First-principles data

Calculations on holes in CuInSiTe4 (I-4) with r²SCAN+SOC (remark: The undoped crystal's own electrons and holes change the coefficient by 10 μV/K or more up to 10¹⁸ per cm³ at 900 K, and the second set's often at heavier doping and lower temperature too. Those values hang on the gap, and on giving electrons and holes the same relaxation time. r2SCAN usually makes a gap too narrow. HSE06 gives these bands a gap of 1.51 eV) yield a highest power factor over relaxation time (300 K) of 10 ×10¹⁰ W/(m K² s), a highest power factor over relaxation time (600 K) of 29 ×10¹⁰ W/(m K² s) and a highest power factor over relaxation time (900 K) of 43 ×10¹⁰ W/(m K² s).
With r²SCAN, we obtain for TiCu2Zn3 (P63/mmc) a field gradient Vzz (Ti) of -4.03 ×10²¹ V/m², a field gradient's asymmetry (Ti) of 0.00, a quadrupole coupling size (Ti) of 24.1 MHz, a highest NQR line (Ti) of 5.16 MHz, a field gradient Vzz (Cu) of 1.67 ×10²¹ V/m² and a field gradient's asymmetry (Cu) of 0.00.
With r²SCAN+rVV10 and r²SCAN, we obtain for AlInZnTeSe$_{3}$ (P1) a strongest infrared line of 336 cm-1, a strongest infrared line's intensity of 329 km/mol, a total infrared intensity of 1618 km/mol and a highest polar longitudinal frequency of 373 cm-1.
With r²SCAN, we obtain for V$_{2}$ZnS$_{4}$ (Ima2) an energy above hull of 19 meV/atom, a cohesive energy of 4.38 eV/atom and a density of 3.91 g/cm³.
With r²SCAN, we obtain for Rb3CeAc3O8 (R-3m) a hole mass (in the ab plane) of 1.5 m_e and a hole mass (along c) of 3.3 m_e.
With r²SCAN+rVV10, we obtain for ScMnRbTe$_{3}$ (Cmcm) an energy above hull of 0.0 meV/atom, a cohesive energy of 3.86 eV/atom, a density of 4.90 g/cm³ and a formation energy with spin-orbit coupling of -1.186 eV/atom.
Calculations on Pb$_{2}$Li$_{6}$O$_{7}$ (P-1) with r²SCAN (remark: without LO-TO splitting) yield a highest zone-center phonon frequency of 606 cm⁻¹.
With r²SCAN+rVV10, we obtain for CaSr$_{2}$Se$_{3}$ (Immm) a quadrupole coupling size (Ca) of 0.744 MHz and a highest NQR line (Ca) of 0.155 MHz.
With r²SCAN+rVV10, we obtain for PdNb$_{2}$Se$_{2}$S$_{4}$ (C2/m) an elastic constant (C11) of 43.2 GPa, an elastic constant (C12) of 13.1 GPa, an elastic constant (C13) of 22.9 GPa, an elastic constant (C22) of 171 GPa, an elastic constant (C23) of 32.7 GPa and an elastic constant (C33) of 165 GPa.
With HISS+SOC, we obtain for Ca2AuAg (P4/mmm) (remark: without LO-TO splitting) a highest zone-center phonon frequency of 191 cm⁻¹.
With r²SCAN, we obtain for CdPd$_{2}$Zr (Fm-3m) an absorption of a small sphere in water (400 to 700 nm) of 16 μm²/μm³ and an absorption of a small sphere in water (700 to 1350 nm) of 11 μm²/μm³.
Calculations on Tl$_{2}$H$_{2}$I$_{3}$Br (Fmm2) with TPSS yield an energy of mixing from TlHBr2 and TlHI2 in the I4/mcm structure of 0.328 meV/atom.
With r²SCAN+U+rVV10, we obtain for MnCdCl$_{6}$ (R-3m) a field gradient Vzz (Cl) of 18.1 ×10²¹ V/m², a field gradient's asymmetry (Cl) of 0.70, a quadrupole coupling size (Cl) of 35.7 MHz and a highest NQR line (Cl) of 19.3 MHz.
With r²SCAN+rVV10, we obtain for C$_{16}$H$_{17}$NO$_{2}$S (P-1) a formation energy of -0.14 eV per atom.
Calculations on hole transport in silica (SiO$_{2}$) (P6$_{3}$22) with r²SCAN+SOC yield a Seebeck coefficient at 600 K (doping 1e+18 per cm³) of 798 μV/K, a Seebeck coefficient at 600 K (doping 1e+19 per cm³) of 599 μV/K, a Seebeck coefficient at 600 K (doping 1e+20 per cm³) of 402 μV/K and a Seebeck coefficient at 600 K (doping 1e+21 per cm³) of 209 μV/K.
With r²SCAN, we obtain for Al$_{6}$Ti$_{7}$ (R-3m) a net magnetic moment of 0.03 μB per atom.
Calculations on iridium disulfide (IrS$_{2}$) (Pnma) with r²SCAN+rVV10 yield a calculated least direct gap of 0.75 eV. In experiments on it, the band gap is 0.9 eV (powder, 300 K, optical absorption).
With HSE06, we obtain for K$_{3}$Rb$_{3}$OTe$_{2}$ (Fmm2) a calculated smallest direct gap of 2.082 eV.
Calculations on Sr3LaV2O8 (Amm2) with r²SCAN+U yield a mean electron effective mass of 1.90 electron masses.
With r²SCAN with HSE06 band edges, we obtain for the Ca self-interstitial ($\mathrm{Ca_{i}}$) in monoclinic calcium gallate (optimal growth conditions for forming the defect) (remark: further charges may be stable) a formation energy with Fermi level at valence band top (charge +2) of -5.50 eV and a formation energy with Fermi level at valence band top (charge 0) of 4.03 eV.
With HSE06, we obtain for FePtNi10 (C2/m) a volume of 11.8 Å³ per atom.
With r²SCAN, we obtain for FePtAl2 (P4/mmm) a states at the Fermi level of 0.27 per eV per atom.
With r²SCAN+U, we obtain for PuKRb$_{2}$F$_{6}$ (P2$_{1}$/c) an energy above hull of 30 meV/atom and a density of 4.53 g/cm³.
Calculations on PtH$_{2}$Cl$_{6}$ (C2/c) with r²SCAN+rVV10 yield an isochoric specific heat at 298 K of 0.460 J/(g K).